Calculated properties

At the HSE06 level, La3Ga4 (Immm) shows a V/N of 27 Å³ per atom.

According to r²SCAN+D3(BJ), ordered CuGa2AsSe0.5S1.5 (C2) has a V/N of 20 Å³ per atom.

At the r2SCAN level, BaLa2In2S7 (Pbam) shows a V/N of 25 Å³ per atom.

At the r2SCAN level, ScHfGe2N5 (Pnma) shows a V/N of 13 Å³ per atom.

At the r2SCAN level, Sr3CrN3 (P63/m) shows a V/N of 20 Å³ per atom.

At the PBEsol level, ordered In0.5Al0.5N (R-3m) shows a V/N of 10 Å³ per atom.

At the PBEsol level, BaMoSe3 (P63/mmc) (at 3 GPa) shows a V/N of 24 Å³ per atom.

According to r2SCAN, Li3BaFeN3 (R-3) has a V/N of 13 Å³ per atom.

At the r²SCAN+rVV10 level, YScSe3 (Imm2) shows a V/N of 27 Å³ per atom.

According to PET-OMAD-S (machine-learned potential), MgInAlTe4 (I-4) has a V/N of 33 Å³ per atom.

According to r²SCAN+U, NaMg6NiO8 (I4/mmm) has a V/N of 9 Å³ per atom.

At the PBEsol level, BeHg3Te4 (P-4m2) shows a V/N of 31 Å³ per atom.

At the MACE-MPA-0 (machine-learned potential) level, Ba2Lu2O5 (P4/mmm) (at 8 GPa) shows a V/N of 16 Å³ per atom.

At the r²SCAN+rVV10 level, VSi2 (vanadium disilicide) (Fddd) (-1% biaxial strain parallel to (100)) shows a V/N of 12 Å³ per atom. As measured, unstrained VSi2 (P6422) has a volume of 12.82 Å³/atom (diffraction).

At the r2SCAN level, BaAu2SiS3Se (P1) (P1 ordering, 50% unlike pairs) shows a V/N of 26 Å³ per atom.

According to r2SCAN, KMgCl3·6H2O (C2/c) has a V/N of 13 Å³ per atom.

According to OFR2, Rb2GeSe2O8 (R-3m) has a V/N of 15 Å³ per atom.

At the PBEsol level, LaMo2Ga2C (P4/mmm) shows a V/N of 17 Å³ per atom.

According to r²SCAN+SOC, Hg3CdSe2Te2 (R3m) has a V/N of 32 Å³ per atom.

At the MACE-MPA-0 (machine-learned potential) level, Y4Co3Zn (Pmm2) (+1% biaxial strain parallel to (010)) shows a V/N of 21 Å³ per atom.

According to WC, SrS2 (strontium disulfide) (Immm) has a V/N of 26 Å³ per atom.

At the r²SCAN+rVV10 level, TiZrTaSe6 (P3m1) (-0.75% biaxial strain parallel to (0001)) shows a V/N of 23 Å³ per atom.

At the PBEsol level, ordered Mg0.25Hg0.25Zn0.5Te (Cm) shows a V/N of 31 Å³ per atom.

According to r²SCAN+rVV10, Y8PdS3 (P63mc) has a V/N of 27 Å³ per atom.